Computed values

Within r2SCAN, Fe5Co2Ni [I4/mmm, no. 139] (biaxially strained by -2% in the (001) plane) is found to have a volume of 11.3 Å³/atom.
Within HSE06 + spin-orbit coupling, In0.625Al0.375As0.75Sb0.25/AlAs0.1875Sb0.8125 on GaSb(001) is found to have an electron barrier from the first layer into the second of 0.763 eV, a hole barrier from the first layer into the second of 0.001 eV, a theoretical first layer's gap of 0.676 eV and a theoretical second layer's gap of 1.441 eV.
Experiment gives Ca3Al2Si3O12 (Ia-3d) a C44 of 105 GPa (295 K, Brillouin scattering). Within vdW-DF-cx, Ca3Al2Si3O12 [Ia-3d, no. 230] is found to have an elastic constant C33 of 309 GPa, an elastic constant C44 of 97.5 GPa and an elastic constant C66 of 97.5 GPa.
Within r2SCAN+rVV10, CeAg2SnBr8 [P2/m, no. 10] is found to have an electrons per atom (filled shells, Ag 4d) of 9.9, a band centre from the Fermi level (filled shells, Ag 4d) of -2.75 eV, an electrons per atom (filled shells, Ce 5d) of 1.7 and an electrons per atom (filled shells, Sn 5s) of 1.7.
Within r2SCAN+U, MgMnB2O5 [P-1] is found to have a net magnetic moment of 0.00 μB/atom.
NaHSeO4 [P21/c] was studied in r2SCAN, where its shear modulus equals 15.6 GPa, its Young's modulus equals 39.6 GPa, its Poisson ratio equals 0.27, its density equals 3.07 g/cm³, its hydrostatic bulk modulus equals 28.2 GPa and its universal anisotropy index equals 0.45.
C22H28Br2N4O2PtS2 [P-1] was studied in r2SCAN+rVV10 shifted to the HSE06 gap, where its onset of direct absorption at 1 per μm equals 3.26 eV, its theoretical onset above band gap equals 0.01 eV, its direct absorption at 589 nm equals 0.00 per μm and its efficiency of an ideal solar cell 0.5 μm thick by direct absorption equals 2.4 %.
FeB4 [P6_3/mmc, no. 194] was studied in r2SCAN + spin-orbit coupling, where its magnetic anisotropy constant equals -2.06 MJ/m³, its magnetic anisotropy energy equals -0.46 meV per magnetic atom and its spin magnetisation equals 0.36 T.
ZnNi2ZrO5 [Pc, no. 7] was studied in r2SCAN+U, where its volume equals 10.6 Å³/atom.
CuCdSnO4 [Imma] was studied in r2SCAN shifted to the HSE06 gap, where its refractive index at long wavelengths equals 2.02, its electronic permittivity equals 4.09, its refractive index at 589 nm equals 2.10, its birefringence at long wavelengths equals 0.085, its birefringence at 589 nm equals 0.106 and its onset of direct absorption at 1 per μm equals 3.11 eV.
In experiments on C9H10O4 (P1), the volume is 9.19 Å³/atom (293 K, diffraction). Within r2SCAN+rVV10, C9H10O4 [P1] is found to have a volume of 8.5 Å³/atom.
Within r2SCAN, BaTa2O3(AsO4)2 [R-3m, no. 166] is found to have an electron density of states mass of 1.7 m_e, an effective density of conduction states at 300 K of 5.3e+19 per cm³, a distance to the next conduction band of 0.32 eV, a hole mass of 3.5 m_e, a hole density of states mass of 9.7 m_e and an effective density of valence states at 300 K of 7.5e+20 per cm³.
Within r2SCAN + spin-orbit coupling, p-type transport in SrMg5Sb4 [P-3m1, no. 164] (remark: The undoped crystal's own electrons and holes change the coefficient by 10 μV/K or more up to 10¹⁸ per cm³ at 600 K and up to 10¹⁹ at 900 K, and the second set's often at heavier doping and lower temperature too. Those values hang on the gap, and on giving electrons and holes the same relaxation time. r2SCAN usually makes a gap too narrow. HSE06 gives these bands a gap of 0.71 eV) is found to have a highest power factor over relaxation time (with a coefficient of at least 100 microvolt per K, 300 K) of 2.8 ×10¹⁰ W/(m K² s).
Sr6RhPt2 [P-31m, no. 162] was studied in r2SCAN, where its mean Bader basin volume (Sr) equals 27.3 Å³, its mean Bader basin volume (Rh) equals 68.8 Å³ and its mean Bader basin volume (Pt) equals 48.5 Å³.
Within r2SCAN, Pd2RhTe4 [C2/m] is found to have a states at Fermi level with spin-orbit coupling of 0.49 per eV per atom.
Within HSE06+D3(BJ), NbMoSe2Te2 [Cm] (remark: doubtful: it includes the strain energy of another functional's geometry) is found to have a formation energy of -0.61 eV/atom.
Within r2SCAN, the (001) face of Fe2Pt [I4_1/amd, no. 141] is found to have a surface energy of 2.03 J/m2.
Experimentally, BaNb2O6 (P21/c) has a volume of 13.86 Å³/atom (diffraction). BaNb2O6 [Pmma, no. 51] was studied in PBEsol, where its volume equals 14.0 Å³/atom.
Within HSE06, CdZnAsCl [R3m, no. 160] is found to have a theoretical band gap of 0.16 eV.
Se on Si's site in Cu2SiSe3 [Cc] was studied in HSE06 (remark: further charges may be stable), where its transition level above valence band (0/-1) equals 0.54 eV, its transition level below conduction band (0/-1) equals 0.86 eV, its transition level above valence band (-1/-2) equals 1.20 eV and its transition level below conduction band (-1/-2) equals 0.19 eV.
beryllium/germanium(100) was studied in r2SCAN with HSE06 band edges, where its electron barrier equals 0.684 eV and its hole barrier equals -0.0310 eV.
The (001) surface of Ba2SrRhO6 [C2/m] (ending in half a plane of Sr over O, from the bulk band edges) was studied in r2SCAN, where its surface electron affinity equals 2.32 eV.
The (11-20) face of Sm3MnAlS7 [P6_3, no. 173] (outermost layer Sm, subsurface SmS2) was studied in r2SCAN (remark: 4f levels left out), where its filled surface states above valence top equals 0.12 eV and its tensile surface stress averaged over directions equals 0.2 N/m.
MgCN2 [I-42d] was studied in HSE06, where its theoretical least direct gap equals 5.74 eV and its theoretical band gap with spin-orbit coupling equals 5.46 eV.